Computed values

rVV10 predicts that a thin film exposing the (100) face of scandium manganese silicide (ScMnSi) (about 8 Å thick (on the ordered crystal's own axes), with Fe for the outermost Mn) has a calculated band gap of 0.00 eV.
HSE06 hybrid DFT gives NaSb$_{2}$F$_{7}$·H$_{2}$O (No. 14) a calculated band gap of 5.88 eV.
HSE06 hybrid DFT predicts that Ba3Pd3Zn3CdSi2 (Cm) has a calculated band gap of 0.00 eV.
HISS+SOC gives ordered Nb$_{2.5}$Ta$_{0.5}$Sn (No. 115) a calculated band gap of 0.00 eV.
HSE06 hybrid DFT predicts that mercury vanadium selenide (HgVSe$_{2}$) (No. 194) has a calculated band gap of 0.00 eV.
HSE06 hybrid DFT gives CsNa2As (Fm-3m) a calculated band gap of 1.18 eV.
DD-PBE0 predicts that cubic strontium fluoride has a calculated band gap of 12.23 eV.
r2SCAN meta-GGA predicts that magnesium tin antimonide (Mg$_{6}$Sn$_{2}$Sb) (No. 164) has a calculated band gap of 0.00 eV.
DD-r²SCANH predicts that calcium zinc oxide (CaZnO$_{2}$) (No. 166) (on the lattice of SrZnO2) has a calculated band gap of 4.80 eV.
r²SCAN+rVV10 predicts that K$_{2}$Pb$_{2}$SeTe$_{2}$ (No. 12) has a calculated band gap of 0.86 eV.
r²SCAN+rVV10 predicts that silver sulphide (No. 1) (no spin) has a calculated band gap of 1.05 eV. As measured, Ag2S (α) has a band gap of 0.9 eV (bulk, approximate).
LC-ωPBE predicts that HgLi$_{2}$S$_{2}$SnTe$_{2}$ (No. 5) (+5.4% shear strain between [010] and [001]) has a calculated band gap of 6.33 eV.
HSE06 hybrid DFT gives Cl$_{6}$Ge$_{2}$Zn (No. 15) a calculated band gap of 3.96 eV.
OFR2 gives Pd$_{2}$AuAgSn$_{4}$ intermetallic (No. 164) (+0.5% uniaxial strain along [0001]) a calculated band gap of 0.00 eV.
r²SCAN50 gives niobium cobalt silicide (NbCoSi) (No. 216) (+4.5% uniaxial strain along [111]) a calculated band gap of 3.45 eV.
HSE06 hybrid DFT predicts that HKSe$_{3}$ (No. 2) has a calculated band gap of 1.82 eV.
DD-RSH-CAM with spin-orbit coupling gives magnesium molybdenum nitride (Mg$_{3}$MoN$_{4}$) (No. 42) a calculated band gap of 2.40 eV.
DFT-LDA predicts that O$_{2}$Sb$_{2}$Te (No. 139) has a calculated band gap of 0.00 eV.
HSE06 hybrid DFT gives cesium manganese bromide (Cs$_{2}$Mn$_{3}$Br$_{8}$) (No. 12) a calculated band gap of 4.34 eV.
DFT-LDA gives magnesium gallium selenide (No. 111) (on the lattice of MgIn2Se4) a calculated band gap of 0.62 eV. In experiments on unstrained MgGa2Se4 (defect chalcopyrite-like, tetragonal, I-4), the band gap is 2.96 eV (powder, 300 K, UV-Vis-NIR diffuse reflectance).
GGA-PBEsol gives Mg$_{2}$SSe$_{2}$Zn (No. 36) a calculated band gap of 2.36 eV.
HSE06 hybrid DFT gives C$_{13}$H$_{21}$Cl$_{2}$Ir (No. 2) a calculated band gap of 3.84 eV.
r²SCAN+U predicts that NiO$_{10}$P$_{2}$V$_{2}$ (No. 14) has a calculated band gap of 1.76 eV.
HSE06 hybrid DFT predicts that HfTe2O8 (P21) has a calculated band gap of 3.05 eV.